{"formula": "tetragonal strontium chromite", "sg": "P4/mmm", "xc": "r²SCAN+U", "largest atomic magnetic moment [Bohr magnetons]": 1.67, "saturation magnetization [T]": 0.00, "spin polarization ratio at the Fermi energy (absolute value) [%]": 0.0, "energetic preference for ferromagnetism over the lowest-lying alternative ordering [meV per magnetic atom]": -23, "measured": "ordered moment = 0.8 μB (tetragonal perovskite, for Cr, minority tetragonal phase)"}
{"formula": "Ga-doped Ge (10^20.25 cm⁻³) grown at 700 °C", "xc": "HSE (25% exact exchange in Si, 33% in Ge) defect energies with mass action", "base-10 logarithm of the hole concentration per cm³": 20.25, "log10 of the solubility limit in cm⁻³": 20.56, "chemical-potential supersaturation [eV]": -0.207}
{"formula": "Rh-Sn compound RhSn", "sg": "Pm-3m", "xc": "PBE", "average volume per atom [Å3/atom]": 17.5, "measured": "RhSn (P213): volume = 16.92 Å³/atom (diffraction)"}
{"formula": "NiAs-type CuSn", "sg": "P6_3/mmc", "xc": "rev-vdW-DF2", "D_calc [g cm⁻³]": 7.97, "DOS at EF [per eV per atom]": 0.33}
{"formula": "Co4GeSi3", "sg": "R3", "xc": "PET-OMAD-S (machine-learned potential)", "average volume per atom [Å3/atom]": 10.9}
{"formula": "LaCuSb2 (lanthanum copper antimonide)", "sg": "P4/nmm", "xc": "r²SCAN+rVV10", "E_form [eV per atom]": -0.84}
{"formula": "CsPdMoF6 (cesium palladium molybdenum fluoride)", "sg": "Imma", "xc": "r²SCAN+U", "D_calc [g cm⁻³]": 4.61, "energy above the lowest-energy combination of other phases [meV/atom]": 123}
{"formula": "KSb", "sg": "P21/c", "xc": "HSE06", "calculated minimum vertical gap between the valence and conduction bands [eV]": 1.25, "measured": "band gap = 0.9 eV"}
{"formula": "Sc2BC2", "sg": "I4/mmm", "xc": "r²SCAN+rVV10", "calculated band gap [eV]": 0.00}
{"formula": "RbO3I", "sg": "R3m", "xc": "SevenNet-0 (machine-learned potential)", "average volume per atom [Å3/atom]": 20.0, "measured": "RbO3I (Pm-3m): volume = 18.47 Å³/atom (diffraction)"}
{"formula": "Pd2AuIn", "sg": "I4/mmm", "xc": "r2SCAN", "D_calc [g cm⁻³]": 13.08, "energy above the lowest-energy combination of other phases [meV/atom]": 15, "energy of cohesion [eV per atom]": 3.97, "DOS at EF [per eV per atom]": 0.27}
{"formula": "Heusler LuNi2Sn", "xc": "PBEsol", "bulk elastic modulus [GPa]": 134}
{"formula": "BaLaAlO4", "sg": "I4mm", "xc": "r2SCAN", "E_form [eV per atom]": -3.33}
{"formula": "Sr2GaTaO6", "sg": "I4/m", "xc": "r2SCAN", "E_form [eV per atom]": -3.05}
{"formula": "BaSeS", "sg": "P2_13", "xc": "r2SCAN", "average volume per atom [Å3/atom]": 35.3}
{"formula": "LiCuNbBr7", "sg": "C2/m", "xc": "HSE06", "calculated band gap [eV]": 1.12}